Crystal & Space group & Case & expt. & Functional & Remark & Result \\
\hline
Sr$_{2}$Ga$_{3}$Ge$_{4}$ & Cmce & - & - & r2SCAN & - & interband ε2 (3 eV) 18; interband ε2 (5 eV) 5.8 \\
ScWCr$_{4}$ & F$\bar{4}$3m & - & - & r2SCAN & - & colour CIELAB (L*) 85; colour CIELAB (a*) 0.00; colour CIELAB (b*) 2; colour CIELAB (C*) 2 \\
Ba$_{5}$Bi$_{2}$P & C2/c & (1 0 0) surface plane, top layer half a layer of Ba, then Ba and Bi & - & r2SCAN+rVV10 & - & work function 2.08 eV \\
Mg$_{4}$RhAg$_{3}$ & P4/mmm & - & - & r2SCAN & - & elastic constant (C11) 118 GPa; elastic constant (C12) 66.9 GPa; elastic constant (C13) 64.2 GPa; elastic constant (C33) 104 GPa; elastic constant (C44) 58.8 GPa; elastic constant (C66) 56.7 GPa \\
CCl3F3Si & C2/m & at 6 GPa & - & r2SCAN+D3(BJ) & without LO-TO splitting & highest zone-center phonon frequency 1234 cm-1 \\
MnSnSb$_{2}$O$_{8}$ & Cmmm & - & - & r2SCAN & - & net magnetic moment 0.00 μB/atom \\
Hf$_{2}$TiN$_{4}$ & Fd$\bar{3}$m & - & - & r2SCAN & - & formation energy -1.71 eV/atom \\
Sc$_{3}$Ir gate electrode on HfO$_{2}$ & - & - & - & r2SCAN & a learned potential made the glass & work function of the parted electrode 3.10 eV; unrelaxed work of separation 3.72 J/m² \\
K$_{2}$SrNpTe$_{4}$ & P2/m & - & - & r2SCAN+rVV10 & - & calculated least direct gap 0.71 eV; calculated band gap with spin-orbit coupling 0.50 eV \\
YbAG (ytterbium aluminium garnet) & - & - & - & r2SCAN shifted to the HSE06 gap & - & onset of direct absorption at 10 per μm 5.83 eV; direct absorption at 589 nm 0.00 per μm; efficiency of an ideal solar cell 0.5 μm thick by direct absorption 0.0 % \\
BaAs$_{2}$O$_{6}$ & P$\bar{3}$1m & - & - & r2SCAN shifted to the HSE06 gap & - & refractive index at long wavelengths 1.80; electronic permittivity 3.25; refractive index at 589 nm 1.82; birefringence at long wavelengths 0.016; birefringence at 589 nm 0.018; Abbe number 53 \\
copper dithiocyanate (Cu(SCN)$_{2}$) & P$\bar{1}$ & - & band gap 1.3 eV (triclinic chain structure, powder, diffuse reflectance) & HSE06 & - & calculated least direct gap 2.27 eV \\
SrCl2 & P63/mmc & - & SrCl2 (Fm-3m): volume 28.23 Å³/atom (diffraction) & PET-OMAD-S+D3(BJ) (machine-learned potential) & - & volume 22.9 Å³/atom \\
Cs$_{6}$Br$_{5}$Cl & P$\bar{6}$2m & - & - & r2SCAN & - & static dielectric constant 5.3 \\
Au5In4 & C2/m & - & - & r2SCAN & - & unscreened plasma energy of free electrons 6.89 eV; least unscreened plasma energy over polarisations 6.39 eV; lowest plasmon 9.78 eV; plasmonic quality −ε1/ε2 at 633 nm 1.0; sunlight absorbed by an opaque piece 22 %; daylight through a 10 nm film 21 % \\
CaCu$_{2}$GeS$_{4}$ & I$\bar{4}$2m & - & - & r2SCAN & signs depend on the cell's orientation & ions' part of the Pockels coefficient (r41) 1.77 pm/V; ions' part of the Pockels coefficient (r63) -0.17 pm/V \\